DFT results

PET-OMAD-S (machine-learned potential) run on tetragonal HgCdS2 (space group P-4m2) finished: volume = 25.0 Å^3/atom
DFT (PBEsol) run on tetragonal AlGa2SbAs2 (space group I-4m2) finished: volume = 24.7 Å^3/atom
r2SCAN+rVV10 run on Au (space group Fm-3m) finished: volume = 17.3 Å^3/atom [experiment: volume 16.96 Å³/atom (diffraction)]
PET-OMat-S (machine-learned potential) run on dolomite MgCaC2O6 (space group R-3), -2% biaxial strain in the (0001) plane finished: volume = 10.8 Å^3/atom [experiment: unstrained MgCaC2O6 (R-3): volume 10.67 Å³/atom (297 K, diffraction)]
r2SCAN+rVV10 run on Cs2Li3Br5 (space group C2/m) finished: volume = 30.4 Å^3/atom
DFT-LDA run on WC-type zirconium monosulfide finished: volume = 16.9 Å^3/atom [experiment: ZrS (P4/nmm): volume 19.88 Å³/atom (diffraction)]
r2SCAN+rVV10 run on rhombohedral potassium germanium bromide (KGeBr3) (space group R-3) finished: volume = 35.6 Å^3/atom
PET-OMAD-S (machine-learned potential) run on tetragonal tantalum arsenide (TaAs) (space group I4_1md) finished: volume = 17.1 Å^3/atom
DFT (PBEsol) run on tetragonal TiHfH4 (space group P4/mmm) finished: volume = 7.7 Å^3/atom
r2SCAN+rVV10 run on Cs4Ti4Ge3O16 (space group R3m) finished: volume = 18.2 Å^3/atom
r2SCAN+rVV10 run on monoclinic NpCuFrTe3 (space group P2_1/m) finished: volume = 37.1 Å^3/atom
r2SCAN meta-GGA run on monoclinic Hg2Zn2S3O12 (space group C2/c) finished: volume = 13.5 Å^3/atom
rev-vdW-DF2 run on InCl3 (space group P63/mmc) finished: volume = 30.1 Å^3/atom
r2SCAN meta-GGA run on orthorhombic CoW2B2 (space group Immm) finished: volume = 10.2 Å^3/atom [experiment: volume 10.26 Å³/atom (diffraction)]
r2SCAN meta-GGA run on orthorhombic ReSc2LuC4 (space group Immm) finished: volume = 12.1 Å^3/atom
r2SCAN+U run on orthorhombic Ni3O2H2F4 (space group Pmn2_1) finished: volume = 9.3 Å^3/atom